Simulation summary

crystal, space group, system, method, remark, result, observed
TiNb3Sn2B2, P3m1, -, r2SCAN, -, real part of the dielectric function at 633 nm 9.3; imaginary relative permittivity (2nk) at 633 nm 16, -
TiSe3, P21/m, +3.6% shear strain between [010] and [100], r2SCAN+D3(BJ), -, lowest zone-center optical phonon frequency (negative if imaginary) 48.86 cm-1, -
CrC7O5NHF2, P-1, -, r2SCAN+rVV10, -, net magnetic moment μ 0.00 μB per atom, -
MgB2S4O16, C2/c, -, r2SCAN, -, "B 2p PDOS per atom integrated over occupied states 1.1; boron 2p band centre (filled states only, valence band top at zero) -7.85 eV; S 3p PDOS per atom integrated over occupied states 1.3; sulfur 3p band centre (filled states only, valence band top at zero) -6.59 eV; O 2p PDOS per atom integrated over occupied states 4.8; oxygen 2p band centre (filled states only, valence band top at zero) -3.17 eV", -
1T-hafnium ditelluride, -, "-3.6% biaxial strain parallel to (0001), zero out-of-plane strain", r2SCAN, -, density of states N(E) averaged over approximately EF ± 0.2 eV 0.256 states/eV per atom; mean Fermi velocity ⟨vF⟩ 5.269 10⁵ m/s, -
I-4 Ni3P(110) on Pnnm CuSe2(101), -, -, r2SCAN+rVV10, -, work of separation W_sep 1.52 J/m2; d_min (film–substrate) 2.29 angstrom; work function difference (Ni3P minus CuSe2) -0.366 eV, -
Ni5Ir2Zn, Fmm2, -, r2SCAN, -, elastic modulus c11 386 GPa; elastic modulus c12 174 GPa; elastic modulus c13 182 GPa; elastic modulus c22 360 GPa; elastic modulus c23 128 GPa; elastic modulus c33 357 GPa, -
Hf4RhCd, P4/mmm, -, HSE06, -, density of states N(E) averaged over approximately EF ± 0.2 eV 0.478 states/eV per atom, -
HfGeTe4, Cmc2_1, -, r2SCAN, -, CBM shift per unit temperature at 300 K excluding lattice expansion -0.13 meV/K; CBM ZPR (fixed lattice) -15 meV; phonon-induced CBM shift at T = 300 K in a fixed cell -44 meV, -
TaWTe4, Cm, -, r2SCAN+rVV10, -, reflectance at 450 nm 39 %; reflectance at 550 nm 35 %; reflectance at 633 nm 36 %; reflectance at 650 nm 35 %, -
antiperovskite La3SnC, -, -, r2SCAN, -, elastic modulus c11 136 GPa; elastic modulus c12 30.2 GPa; elastic modulus c44 38.4 GPa, -
hexagonal magnesium diboride, -, -, revPBE, -, bulk modulus 143 GPa, "bulk modulus = 142.5 GPa (ceramic, resonant ultrasound spectroscopy)"
Rb2KAs, P6_3/mmc, -0.5% (0001) biaxial strain, PBEsol, -, volume 39.4 Å3/atom, -
Cu2AlBS4, I-4, Mg at the Al position, r2SCAN with HSE06 band edges, -, number of unpaired spins in charge state 0 1; number of unpaired spins in charge state -1 0.00, -
Nb3B3C, Cmcm, -, r2SCAN, -, high-energy cut-off of the phonon spectrum 97 meV, -
L12 VIr3(110) contact to perovskite GdScO3(100), -, -, r2SCAN+rVV10 with HSE06 band edges, this method failed a lab check: a barrier's change between two metals on one substrate; 4f levels left out, electron injection barrier 2.86 eV; hole injection barrier 3.42 eV, -
TaHfVN3, P-6, -, PBEsol, without LO-TO splitting, highest-frequency Γ mode without LO–TO splitting 714 cm-1, -
ordered GeSe0.5Te0.5, R3m, "freestanding sheet, N = 3 layers", MGGAC, doubtful, workfunction 3.57 eV, -
PuGa5, I4/mmm, -, r2SCAN, -, net magnetic moment μ 0.00 μB per atom, -
NaTe, P63/mmc, on the lattice of NaSe, r2SCAN, -, calculated VBM–CBM gap 0.47 eV, -
Li3Tl3VCl8, R-3m, -, r2SCAN+U+rVV10, -, conduction-band density-of-states effective mass 0.38 m₀; electron effective density of states (Nc) at 300 K 6e+18 cm^-3; splitting between the lowest CB and the next like-spin CB 1.06 eV; energy of the opposite-spin conduction band minimum above the CBM 0.01 eV; effective hole mass 9.3 m₀; hole DOS mass mdh 11 m₀, -
Bi12SnO20, I23, valence-band holes, r2SCAN + spin-orbit coupling, -, thermopower S with 1e+18 carriers/cm³ at 300 K 612 uV/K; thermopower S with 1e+19 carriers/cm³ at 300 K 415 uV/K; thermopower S with 1e+20 carriers/cm³ at 300 K 224 uV/K; thermopower S with 1e+21 carriers/cm³ at 300 K 78 uV/K, -
"F-43m CdSe(100) on F-43m CdS(100), fit 2", -, -, r2SCAN+rVV10 with HSE06 band edges, this method missed its lab check, conduction band offset (CdSe relative to CdS) -0.15 eV, -
HfZr2TiO8, P-1, -, r2SCAN, -, bulk modulus 229 GPa, -
Pm-3m Ca3SnO(100) on Fm-3m SrS(100), -, -, r2SCAN+rVV10 with HSE06 band edges, -, valence band offset (Ca3SnO relative to SrS) 3.83 eV; conduction band offset (Ca3SnO relative to SrS) 0.651 eV, -
BiGaO3, Pnma, "(001) surface, 10.8 Å film", r2SCAN+D3(BJ), "doubtful: the cells may differ in a second way, such as a distortion that only some of them made, so their differences needn't come from the stated change", surface electron affinity χ 2.10 eV, -
Hg3TeSe2, Cmc21, -3% uniaxial strain along [001], r2SCAN, -, calculated VBM–CBM gap 0.00 eV, -
KMnP, P4/nmm, -, r2SCAN, -, elastic modulus c11 89.9 GPa; elastic modulus c12 4.1 GPa; elastic modulus c13 17.3 GPa; elastic modulus c33 38.0 GPa; elastic modulus c44 16.0 GPa; elastic modulus c66 36.4 GPa, -
Sc4Pd2AgAu, R-3m, -, r2SCAN, -, "plasma frequency ωp 5.48 eV; vF,rms 5.55 ×10⁵ m/s; interconnect figure of merit ρλ 9.68 ×10⁻¹⁶ Ω m²; lowest plasma frequency ωp 5.32 eV; maximum Drude plasma frequency 5.56 eV; ρλ product along the best axis 9.41 ×10⁻¹⁶ Ω m²", -
C14H13N3O2, P-1, -, r2SCAN + spin-orbit coupling, -, valence-band spin-splitting energy 0.00 meV; linear-in-k valence-band spin-splitting parameter 0.00 eV Å; energy separation of the spin-split conduction bands 0.00 meV; spin-splitting coefficient α for conduction electrons 0.00 eV Å, -
ordered W0.5Mo0.5Ge2, -, "(110)-oriented film, ≈9 Å thick, Mo → V substitution at the outermost Mo sites", r2SCAN, doubtful, workfunction 4.28 eV, -
Sn2Ge2Se3Te, Pm, -, r2SCAN+rVV10, without LO-TO splitting, highest-frequency Γ mode without LO–TO splitting 213 cm-1, -